At the DFT (LDA) level, the (0 0 1) surface plane of Al6Ga2Co [Immm] (film thickness 18.7 Å) (remark: doubtful: it includes the strain energy of another functional's geometry) shows a γ_surf of 1.07 J m⁻².

At the hybrid DFT (HSE06) level, Si2PN3 [P21] shows a computed minimum vertical band gap of 3.515 eV and a median energy of optical transitions of 7.660 eV.

According to DFT (r2SCAN), Ca6GeSi2 [Immm] has a shortest Si–Si bond length of 2.42 Å, a minimum calcium–silicon bond distance d_min of 2.97 Å and a minimum calcium–germanium bond distance d_min of 3.16 Å.

At the hybrid DFT (HSE06) level, a neutral vacancy on the As sublattice (site 1 of 7) in AlGa2In4As7 [Cm] (cell size N_atoms = 42) (remark: doubtful) shows a total spin moment per cell of 0.500 μB and a largest local spin magnetic moment μ_spin of 0.068 μB.

According to DFT (PBEsol), Cd5HgSe3Te3 [Pm] has an average volume per atom of 31.0 Å³ per atom.

According to vdW-DF-cx, RbK4AuAs2 [R-3m] (remark: doubtful) has a directionally averaged hole effective mass (harmonic mean) of 0.847 m_0.

According to hybrid DFT (HSE06), NbGaF6 [P312] has a computed direct gap E_g^dir of 4.43 eV and a computed E_gap with SO coupling of 4.25 eV.

At the r2SCAN+rVV10 level, K(110) on YB6(111) (calcium hexaboride structure) shows a work of separation of 0.82 J m⁻², a work of adhesion (lesser of the work of separation and twice the metal surface energy) of 0.26 J m⁻², a θ_c of 0 deg and an interfacial spacing d of 2.53 Å.

According to hybrid DFT (HSE06), InZnAsSe [R3m] has a computed direct gap E_g^dir of 0.95 eV, a density of 5.32 g cm⁻³ and an E_hull (compound itself excluded from the hull) of 46 meV per atom.

At the DFT (r2SCAN) level, hexagonal La2O2S shows a phonon free energy F_ph(50 K) of 43 meV per atom, a phonon free energy F_ph(100 K) of 41 meV per atom, a phonon free energy F_ph(200 K) of 27 meV per atom, a phonon free energy F_ph(298 K) of 4 meV per atom, a phonon free energy F_ph(600 K) of -108 meV per atom and a phonon free energy F_ph(1000 K) of -314 meV per atom.

According to DFT (PBEsol), Pb4SSe2Te [P2/m] (-0.8% isotropic strain within the (001) plane) (remark: without LO-TO splitting) has an ω_max(Γ) of 165 cm-1.

At the r2SCAN with HSE06 band edges level, interstitial O in BaTi4O9 [Pmmn] (in the growth that favours it most) (remark: further charges may be stable) shows an E_form (E_F at midgap) of 1.79 eV.

At the DFT (r2SCAN) level, In2Pd6Ca3 [Im-3m] shows a reflectance (λ = 450 nm) of 43 %, a reflectance (λ = 550 nm) of 55 %, a reflectance (λ = 633 nm) of 58 % and a reflectance (λ = 650 nm) of 57 %.

According to HSE06 + spin-orbit coupling, Hg3TeSe2 [Cc] has an undoped Seebeck coefficient along the third-best conducting direction at 300 K of -76 μV/K, an undoped Seebeck coefficient along the third-best conducting direction at 600 K of -67 μV/K and an undoped Seebeck coefficient along the third-best conducting direction at 900 K of -61 μV/K.

At the r2SCAN+U+rVV10 level, C4H17MnN3O10S [P-1] shows a mean atoms-in-molecules (AIM) charge on N of -1.32 e, a mean atoms-in-molecules (AIM) charge on H of 0.53 e, a mean atoms-in-molecules (AIM) charge on Mn of 1.61 e, a mean atoms-in-molecules (AIM) charge on C of 0.70 e, a mean atoms-in-molecules (AIM) charge on O of -1.34 e and a mean atoms-in-molecules (AIM) charge on S of 4.07 e.

At the DFT (r2SCAN) level, Sr(IO3)2·H2O [C2/c] shows a ∂E_g/∂p of -21.3 meV/GPa, a computed band gap volume deformation potential of 0.68 eV, a computed direct band gap deformation potential ∂E_g,dir/∂ln V of 1.39 eV and a bulk modulus under hydrostatic loading of 31.8 GPa.

At the DFT (r2SCAN) level, SnRh3Sc2 [P-3m1] shows a DOS at the Fermi level of 0.72 per eV per atom.

According to r2SCAN+rVV10 with HSE06 band edges, I4/m Zr5Te4(100) on F-43m GaN(110) (remark: this method failed a lab check: a barrier's change between two metals on one substrate) has a Schottky barrier to the conduction band of 0.42 eV and a Schottky barrier to the valence band of 2.58 eV.

According to r2SCAN + spin-orbit coupling, Mn2Na4O5 [Fddd] has a MAE density of 1.10 MJ/m³ and a magneto-crystalline anisotropy energy E_MCA of 0.45 meV per magnetic atom.

According to DFT (PBEsol), PbSnAgYS4 [P2/m] has a bulk modulus B_0 of 70 GPa.

According to DFT (r2SCAN), Ir2Ba [P6/mmm] (remark: metallic, and in good metals electrons carry most of the heat) has a bulk/shear modulus ratio of 2.96, a v_l of 3.63 km/s, a shear wave velocity of 1.75 km/s, an average speed of sound of 1.97 km/s, a Debye temperature of 198 K and a minimum lattice thermal conductivity κ_min of 0.45 W/m·K. In experiments on Ir2Ba (Fd-3m), the Debye temperature is 147 K (polycrystal, calorimetric, T³ term of the low-temperature heat capacity).

At the r2SCAN + spin-orbit coupling level, AuPt3Fe2 [P4/mmm] shows a MAE density of 4.28 MJ/m³, a magneto-crystalline anisotropy energy E_MCA of 1.2 meV per magnetic atom, a μ₀H_a of 11 T, a magnetic hardness parameter κ of 2.34, a theoretical (BH)_max of 196 kJ/m³ and a spin magnetization μ₀M of 0.99 T.

According to r2SCAN+rVV10, CsCuPS4 [I4/mcm] has a formation energy relative to the convex hull of 38 meV per atom, a cohesive energy (E_coh) of 3.62 eV/atom and a density of 2.72 g cm⁻³.

At the r2SCAN+rVV10 level, PaBr2Cl [Imm2] shows a formation energy relative to the convex hull of 47 meV per atom, a cohesive energy (E_coh) of 4.56 eV/atom, a density of 5.89 g cm⁻³ and a ΔE_f with SOC of -1.751 eV/atom.